HSE06 predicts that YCuSnS3 [P2_1/m] (-1.5% biaxial strain in the (001) plane) has a computed direct band gap of 2.333 eV, a total energy per atom referenced to zero strain of 2.654 meV/atom and an average in-plane stress (σxx + σyy)/2 (tensile > 0) of -1.308 GPa. HSE06 gives K3NbO4 [Imm2] (on the lattice of Tl3NbO4) a computed direct band gap of 4.307 eV. AM05 predicts that MgCa3O4 [P-43m] (on the lattice of MgCd3O4) has a computed direct band gap of 3.159 eV. HISS predicts that Ag2SiS3 [Cc] (-1% uniaxial strain along [010]) has a computed direct band gap of 3.143 eV, a total energy per atom referenced to zero strain of 0.411 meV/atom and a uniaxial normal stress (compression negative) of -0.613 GPa. PBEsol+D3(BJ) predicts that MgCdHg3S5 [R3m] (-3% biaxial strain in the (10-10) plane) has a computed direct band gap of 0.250 eV. PBE0 gives ScIn2AlN4 [Amm2] (at 8 GPa) a computed direct band gap of 3.268 eV. rev-vdW-DF2 gives Sn2TeS6 [P-31m] a computed direct band gap of 1.378 eV. r²SCAN+rVV10 predicts that CS2 [P42/mnm] has a computed direct band gap of 3.111 eV. DD-PBE0 predicts that C6H12O6Re2S2 [P-1] has a computed direct band gap of 4.540 eV. LDA gives a two-dimensional structure of NbSe2I2 [C2/m] (1 layer) a computed direct band gap of 1.193 eV. LDA predicts that MgIn2Te4 [P-42m] has a computed direct band gap of 0.697 eV. HSE06 gives MgHg4S3Te2 [I-4m2] a computed direct band gap of 0.665 eV. HSE06 gives alpha-V2O5 [Pmmn] a computed direct band gap of 3.743 eV. In the lab, it shows a smallest direct gap of 2.3 eV (powder, diffuse reflectance). WC gives KTaN2 [Fd-3m] a computed direct band gap of 1.436 eV. In experiments on KTaN2 (Pbca), the band gap is 2.5 eV (powder, diffuse reflectance). PBEsol predicts that keatite (SiO2) (-0.75% uniaxial strain along [001]) has a computed direct band gap of 5.617 eV. In experiments on unstrained SiO2 (P42/mnm), the optical gap is 8.75 eV (single crystal, 290 K, optical absorption threshold). HSE06 predicts that the SrHN(0 0 1) surface [Cmcm] (13.6 Å film) has a computed direct band gap of 2.348 eV. PBE0@PBE gives MgZnSe2 [P3m1] a computed direct band gap of 3.361 eV. DD-PBE0 gives GaAl5Sb6 [Pmm2] a computed direct band gap of 1.431 eV. DD-RSH-CAM predicts that CuAl2S3I [Cm] has a computed direct band gap of 3.531 eV. HSE06 predicts that Al2BAs3 [P3m1] has a computed direct band gap of 1.212 eV. PBEsol predicts that MgLu2O4 [Cmce] has a computed direct band gap of 3.705 eV. PBE0 gives SnSiO4 [P2/c] a computed direct band gap of 5.350 eV. GLLB-SC predicts that B2AsSb [R3m] (+1.6% biaxial strain in the (0001) plane) has a computed direct band gap of 1.358 eV. r2SCAN predicts that Al4SnSiTe2 [I-4] (+2% biaxial strain in the (001) plane, other dimensions held) has a computed direct band gap of 1.284 eV. HISS predicts that K2Li2HfTe4 [C2/m] has a computed direct band gap of 1.380 eV, a VRH shear modulus G of 15.43 GPa, a VRH Young's modulus of 38.62 GPa, a ν (Hill average) of 0.252, an aggregate compressional wave velocity VP of 3.117 km/s and a polycrystalline transverse sound velocity of 1.796 km/s. LDA predicts that SrInGeH [P3m1] has a computed direct band gap of 0.473 eV. HSE06 predicts that Y3ScO6 [R3] (+1.6% uniaxial strain along [0001]) has a computed direct band gap of 6.457 eV, a total energy per atom referenced to zero strain of 1.689 meV/atom and a uniaxial normal stress (compression negative) of 2.490 GPa. evGW@r²SCAN predicts that Mg3Nb6O11 [P-3m1] (+1.5% biaxial strain in the (10-10) plane) has a computed direct band gap of 1.836 eV. SCAN+rVV10 gives BaMo2O4 [I41/amd] a computed direct band gap of 1.384 eV. GW (G0W0 from PBE) predicts that C12O12Ru4S4 [I-43m] (at 3 GPa) has a computed direct band gap of 4.215 eV. HSE06 predicts that pyrite-type GeN2 [Pa-3] (+0.5% biaxial strain in the (001) plane) has a computed direct band gap of 4.294 eV. GLLB-SC predicts that K2PbSe2O8 [R-3m] (-2.4% biaxial strain in the (11-20) plane, other dimensions held) has a computed direct band gap of 6.580 eV.